First-principles data

According to r2SCAN, Ti4Te5S (space group C2/m) has a modulus of rigidity of 36.9 GPa, a Young's modulus of 89.8 GPa, a Poisson coefficient of 0.22, a mass per unit volume of 6.07 g/cm^3, a bulk modulus of 51.8 GPa and a universal anisotropy factor AU of 0.19.
According to PBEsol, the (110) surface of NiAlGe (space group F-43m) (7.9 Å film) has a surface energy σ of 1.58 J/m2.
At the PBEsol level, Mg2GeO4 (magnesium orthogermanate) (space group P-3m1) (using the Mg2SiO4 cell parameters) shows a lowest q = 0 optical phonon frequency ν_opt (minus sign if imaginary) of 122.6 1/cm, a one-third of the trace of the high-frequency dielectric tensor of 3.193, a polarization-averaged long-wavelength refractive index of 1.787 and an extraordinary minus ordinary refractive index of 0.055. Experimentally, unstrained Mg2GeO4 (Fd-3m) has a refractive index of 1.769 (powder, at 589 nm, grain immersion in white light).
At the PBEsol level, TaZrW2C3 (space group R3m) shows a density of electronic states g(E) within roughly 0.2 eV on either side of the Fermi level of 0.426 states/eV per atom.
At the r²SCAN+rVV10 level, As2SeS2 (space group P21/c) shows an elastic stiffness C11 of 21.5 GPa, an elastic stiffness C12 of 9.4 GPa, an elastic stiffness C13 of 18.4 GPa, an elastic stiffness C22 of 38.8 GPa, an elastic stiffness C23 of 15.0 GPa and an elastic stiffness C33 of 65.1 GPa.
According to PBEsol, NpCuPO (space group P4/nmm) ([001] axis strained uniaxially by +1.6%) has a net magnetization of 0.76 μB/atom.
According to r2SCAN, CdGa4P4S (space group R3m) (at 300 K) has a v_median of heat carriers along the axis of largest κ of 2.1 km s⁻¹ and a median relaxation time of heat-carrying phonons along the highest-κ direction of 49 ps.
According to r2SCAN, Cu2Te (copper(I) telluride) (space group Pmmn) has a bulk elastic modulus of 46 GPa.